Task: estimate the DFT-r2SCAN result for Hf4CoAu (P4/mmm).
Answer: Hf 5d electron count per atom (filled states) 3.1, centre of gravity of the occupied Hf 5d states with respect to the Fermi energy -1.74 eV, Co 3d electron count per atom (filled states) 7.8, centre of gravity of the occupied Co 3d states with respect to the Fermi energy -2.24 eV, Au 5d electron count per atom (filled states) 9.5 and centre of gravity of the occupied Au 5d states with respect to the Fermi energy -5.33 eV

Q: What does DFT-r2SCAN give for trigonal CF₂La₂ (#164)?
A: The volume is 18 Å³ per atom.

Q: What does DFT-r2SCAN give for the (102) surface of Mg2SnSiN4 (I-42m)?
A: The valence band maximum below the vacuum level is 5.1 eV.

Q: What does r²SCAN+rVV10 give for orthorhombic Cl₂I₂Pt (#65)?
A: The electron density-of-states effective mass is 1.1 m_e, the conduction-band effective DOS at room temperature is 2.9e+19 cm^-3, the energy separation to the next conduction band is 0.54 eV, the mh is 1.5 m_e, the mh* (DOS) is 1.8 m_e and the VB effective density of states at room temperature is 6.1e+19 cm^-3.

Q: What does DFT-r2SCAN give for monoclinic AlHfO₆V (#14)?
A: The formation energy from the elements is -3.1 eV per atom.

Q: What does r²SCAN+rVV10 give for rhombohedral Bi₂GeSe₄ (#166) (at 1.5 GPa)?
A: The volume is 26 Å³ per atom.

Task: estimate the DFT-HSE06 result for B substituting for Ge (site 2 of 2) in Ge2Si3C3 (Pm) (1 in 8).
Answer: electronic DOS in a window of about ±0.4 eV centered on the Fermi energy 0.078 states/eV per atom

Q: What does DFT-HSE06 give for PbSO4 (Pnma)?
A: The ion-clamped dielectric constant is 3.20, the real part of the refractive index is 1.79, the birefringence magnitude is 0.029, the electronic zero-frequency reflectivity R(0) is 0.080 and the electronic polarisability is 8.84 Å³ per formula unit.
Experimentally, it has a refractive index of 1.88 (at 589 nm) and a size of the birefringence of 0.017 (anglesite, single crystal, at 589 nm, natural gem crystal).

Q: What does r²SCAN+rVV10 give for monoclinic As₂La₆N (#14)?
A: The arsenic electric field gradient (EFG) asymmetry parameter is 0.40 and the nitrogen electric field gradient (EFG) asymmetry parameter is 0.73.

Q: What does HSE12 give for the (001) surface of Gd2S3 (Pnma) (22.6 Å film)?
A: The theoretical band gap Eg is 1.6 eV.
Experimentally, bulk Gd2S3 (phase not stated) has a band gap of 2.55 eV.

Q: What does DFT-r2SCAN give for trigonal Ge₂O₆Pb (#162)?
A: The CBM effective mass is 0.16 m_e.

Task: estimate the DFT-r2SCAN result for tetragonal Ag₃ScZn₄ (#123).
Answer: DOS at EF 0.35 per eV per atom

Task: estimate the r²SCAN+U+rVV10 shifted to the HSE06 gap result for orthorhombic Cl₂CrI₂Rb₂ (#64).
Answer: n(0) 1.85, ion-clamped dielectric constant 3.41, refractive index at 589 nm 1.94, Δn (long-wavelength limit) 0.003, birefringence at 589 nm 0.066 and Vd 7.5

Task: estimate the OFR2 result for rhombohedral CGe₉ (#160) (uniaxially strained by +1.6% along [0001]).
Answer: electronic DOS in a window of about ±0.2 eV centered on the Fermi energy 0.073 states/eV per atom

Q: What does DFT-HSE06 give for hexagonal Ca₅MgSe₆ (#189)?
A: The theoretical direct gap Eg,dir is 3.200 eV.

Q: What does r²SCAN+rVV10 give for monoclinic F₂N₂Sn (#8)?
A: The main component Vzz of the EFG tensor at Sn is -22.4 ×10²¹ V/m² and the tin electric field gradient (EFG) asymmetry parameter is 0.73.

Task: estimate the DFT-r2SCAN result for monoclinic As₂CaF₁₃H (#14).
Answer: formation energy from the elements -2.6 eV per atom

Task: estimate the DFT-r2SCAN result for gamma-O₇Si₂Y₂ (at 300 kelvin).
Answer: median mean free path of heat carriers 34 nm, median phonon group velocity (heat-carrying modes) 3.4 km/s and median phonon scattering time for heat-carrying modes 8.7 ps

Q: What does r²SCAN+rVV10 give for a-ZrO₂–BaO (83 mol% ZrO₂, 17 mol% BaO) (remark: a learned potential made the glass)?
A: The harmonic heat capacity at 500 K is 0.497 J/(g K) and the harmonic heat capacity at 600 K is 0.512 J/(g K).

Q: What does DFT-r2SCAN give for orthorhombic Co₃Zn₅ (#69)?
A: The net magnetic moment μ is 0.0 μB per atom.

Q: What does r²SCAN+rVV10 give for cubic As₂Ca₄Te (#227)?
A: The vibrational free energy at 50 K is 27 meV atom⁻¹, the vibrational free energy at 100 K is 22 meV atom⁻¹, the vibrational free energy at 200 K is -1 meV atom⁻¹, the vibrational free energy at 298 K is -34 meV atom⁻¹, the vibrational free energy at 600 K is -180 meV atom⁻¹ and the vibrational free energy at 1000 K is -433 meV atom⁻¹.

Task: estimate the DFT-r2SCAN result for tetragonal AgN₂P (#122) (at 300 kelvin).
Answer: median mean free path of heat carriers 140 nm, median phonon group velocity (heat-carrying modes) 3.3 km/s and median phonon scattering time for heat-carrying modes 46 ps

Q: What does DFT-r2SCAN give for orthorhombic Co₄Ge₄Y₃ (#71)?
A: The Ge 4p electron count per atom (filled states) is 3.2 and the centre of gravity of the occupied Ge 4p states with respect to the Fermi energy is -3.01 eV.

Q: What does DFT-r2SCAN give for orthorhombic CoNiZr₂ (#38)?
A: The C44 is 6.2 GPa, the C55 is 64.9 GPa and the C66 is 64.7 GPa.

Q: What does SOGGA give for orthorhombic AgSbTe₂ (#38)?
A: The volume is 26 Å³ per atom.
In the lab, AgSbTe2 (P4/mmm) shows a volume of 27.91 Å³/atom (293 K, diffraction).

Q: What does r²SCAN+rVV10 with HSE06 band edges give for As on the In site (AsIn) in luzonite-type As₄Ga₃In (at the chemical potential limit most favorable to the defect)?
A: The defect formation energy ΔHD,q (q = +2, EF = EV) is 0.26 eV, the defect formation energy ΔHD,q (q = +1, EF = EV) is 0.72 eV, the defect formation energy ΔHD,q (q = 0, EF = EV) is 1.58 eV and the defect formation energy ΔHD,q (q = -1, EF = EV) is 3.27 eV.

Q: What does DFT-r2SCAN give for orthorhombic Hf₂RuSi₂ (#71)?
A: The CIELAB lightness L* is 77, the CIELAB a* (+ red, − green) is -1, the b* value is 9 and the C* (CIELAB color) is 9.

Q: What does Eliashberg theory (on r²SCAN's linear response, with PBEsol's spin-orbit correction) give for orthorhombic HfNTi₂ (#65)?
A: The electronic heat capacity coefficient calculated with r2SCAN, after any correction for spin-orbit interaction is 4.58 mJ/(mol K²), the r2SCAN superconducting critical temperature from the anisotropic Eliashberg equations with any spin–orbit coupling (SOC) correction applied is 0.0 K, the electron-phonon coupling constant λ is 0.24, the superconducting transition temperature from isotropic Eliashberg theory is 0.0 K, the electron–phonon coupling constant times mean square phonon energy (r2SCAN, including any spin–orbit correction) is 318 meV² and the logarithmic moment ω_log of the Eliashberg spectral function at the r2SCAN level, after any spin-orbit correction is 26.4 meV.

Task: estimate the r²SCAN+rVV10 result for tetragonal BaFS₂Y (#123).
Answer: bulk/shear modulus ratio 1.76, longitudinal wave velocity 5.39 km/s, transverse sound velocity 3.06 km/s, mean acoustic wave velocity 3.41 km/s, T_Debye 349 K and minimum lattice thermal conductivity κ_min 0.76 W m⁻¹ K⁻¹

Task: estimate the DFT-PBEsol result for rhombohedral Au₃Cu₂ (#166) (in the unit cell of Pt₃Cu₂).
Answer: electronic DOS in a window of about ±0.2 eV centered on the Fermi energy 0.280 states/eV per atom

Task: estimate the DFT-PBEsol result for tetragonal MgMn₄Se₂Te₃ (#119) (magnetic moments reversed on every other (100) plane).
Answer: net magnetic moment μ 0.0 μB per atom

Task: estimate the DFT-r2SCAN result for Zn4SnGeO8 (C2/m).
Answer: cell parameter a 10.48 Å, lattice constant b 5.923 Å and c-axis lattice parameter 6.067 Å